1. TiCoSi (titanium cobalt silicide) [P21/m, monoclinic]: DFT-r2SCAN 3d orbital population per Ti atom (occupied states) 3.0, mean energy of the filled titanium 3d states measured from the Fermi level -2.12 eV, 3d orbital population per Co atom (occupied states) 8.0, mean energy of the filled cobalt 3d states measured from the Fermi level -2.15 eV, 3p orbital population per Si atom (occupied states) 3.2, mean energy of the filled silicon 3p states measured from the Fermi level -3.67 eV
2. Zr2Co3Si4 (zirconium cobalt silicide) [Cmce, orthorhombic]: DFT-r2SCAN Co–Si nearest-neighbor distance 2.29 Å, Zr–Si nearest-neighbor distance 2.76 Å
3. amorphous Se0.54Ge0.28In0.18: r2SCAN+rVV10 (remark: a learned potential made the glass) mass density ρ_m 5.13 g/cm³
4. foordite (SnNb2O6), -1.2% uniaxial strain along [100]: SevenNet-0 (machine-learned potential) atomic volume 14 Å³/atom [lab value: unstrained SnNb2O6 (C2/c): volume 12.87 Å³/atom (diffraction)]
5. CdI2-type SiS2: r2SCAN+D3(BJ) atomic volume 18 Å³/atom [lab value: SiS2 (I-42d): volume 21.34 Å³/atom (diffraction)]
6. La-Zr-Al compound La3ZrAl8 [R3m, rhombohedral]: DFT-r2SCAN 5d-projected local density of states at the Fermi level per eV per lanthanum atom 0.69, 4f-projected local density of states at the Fermi level per eV per lanthanum atom 0.072, 4d-projected local density of states at the Fermi level per eV per zirconium atom 1.17, 3p-projected local density of states at the Fermi level per eV per aluminum atom 0.24
7. Sc6GeSe3S2 [C2/m, monoclinic]: DFT-r2SCAN 4p orbital population per Se atom (occupied states) 4.8, mean energy of the filled selenium 4p states measured from the Fermi level -4.86 eV, 3p orbital population per S atom (occupied states) 4.8, mean energy of the filled sulfur 3p states measured from the Fermi level -5.62 eV
8. TaMnFeGe [F-43m]: DFT-r2SCAN average Bader volume per Ta atom 13.1 Å³, average Bader volume per Mn atom 11.5 Å³, average Bader volume per Fe atom 12.0 Å³, average Bader volume per Ge atom 14.1 Å³
9. Ba-Ga-Al compound BaGa2Al [Pnma, orthorhombic]: DFT-r2SCAN 3p orbital population per Al atom (occupied states) 2.1, mean energy of the filled aluminum 3p states measured from the Fermi level -3.24 eV
10. chalcopyrite CdSiAs2, temperature: 300, mass of: Cd, mass: 24.3: Boltzmann equation in r2SCAN, with Cd's mass set to 24.3 off-diagonal share of the phonon thermal conductivity at 300 K from r2SCAN Boltzmann transport with one atomic species assigned a different mass 0.67 %, four-phonon scattering fraction for heat-carrying modes at 300 K from the Boltzmann transport equation with r2SCAN and an altered atomic mass for one element 14.9 %, mean free path above which phonons carry half of the heat at 300 K (Boltzmann transport equation, r²SCAN, altered mass for one element) 204.2 nm, lattice thermal conductivity along the a axis at 300 K from the Boltzmann transport equation in r2SCAN with the atomic mass of one element changed 17.44 W/(m K), phonon thermal conductivity along the b axis at T = 300 K from r²SCAN Boltzmann transport calculations with the mass of one atomic species modified 17.44 W/(m K), κ_L along c at 300 K (r2SCAN BTE, mass of one atomic species changed) 15.23 W/(m K)
11. Co10NiPtAl4 [Imm2], -4.5% uniaxial strain along [100], other dimensions held: SevenNet-0 (machine-learned potential) energy relative to the unstrained structure 24.47 meV per atom, uniaxial normal stress (compression negative) -16.24 GPa
12. K3Rh2O6 (potassium rhodium oxide) [R-3, rhombohedral]: DFT-HSE06 maximum magnitude of the atomic-sphere moment μ(Rh) 0.84 Bohr magnetons, maximum magnitude of the atomic-sphere moment μ(O) 0.20 Bohr magnetons